beta-NaFeO2-type LiGaS2, temperature: 300 by DFT (PBEsol) -> lattice thermal conductivity along c at 300 K by the Boltzmann equation in PBEsol 10.69 W/(m K); vs experimental value: thermal conductivity 10.06 W/(m K) (along c, 296.6 K, laser flash)